Calculated properties

* monoclinic Cd2MgS6Zn3 (Cm): HSE06 theoretical minimum direct energy gap 2.791 eV
* monoclinic Cu2Te3Zr (C2/m), at 4 GPa: HSE06 (remark: doubtful) theoretical minimum direct energy gap 0.546 eV
* rhombohedral O6Sc2SnZn (R3), -2% uniaxial strain along [0001]: PBEsol+U theoretical minimum direct energy gap 3.441 eV
* Ge5S2SeTe2 (I4mm): HSE06 theoretical minimum direct energy gap 0.825 eV, median of the optical transition energies 1.892 eV
* trigonal HfS6Se4Sn4 (P3m1): LDA theoretical minimum direct energy gap 0.859 eV
* orthorhombic tungsten(VI) dichloride dioxide (WO2Cl2) (Pmc21), -1% biaxial strain in the (100) plane: GLLB-SC theoretical minimum direct energy gap 3.567 eV; vs experiment: unstrained WO2Cl2 (Cc): band gap = 2.8 eV (UV-vis diffuse reflectance)
* trigonal H6LiNa2Rh (P-3m1), +0.8% biaxial strain in the (0001) plane: TASK theoretical minimum direct energy gap 4.341 eV
* tetragonal HfMgN2 (I41/amd): HSE06 theoretical minimum direct energy gap 1.798 eV
* trigonal Al3Ga3In2N8 (P3m1): HSE06 theoretical minimum direct energy gap 2.234 eV, reciprocal of the direction-averaged inverse hole effective mass 0.732 m_0
* PbLaAlS4 (P21/m), on the lattice of BaLaAlS4: M11 theoretical minimum direct energy gap 7.933 eV
* In3AlO6 (R3), at 9 GPa: PBE0@PBE theoretical minimum direct energy gap 4.459 eV
* rhombohedral AlN2Sc (R3m), +3% biaxial strain in the (0001) plane: GGA-PBEsol theoretical minimum direct energy gap 2.966 eV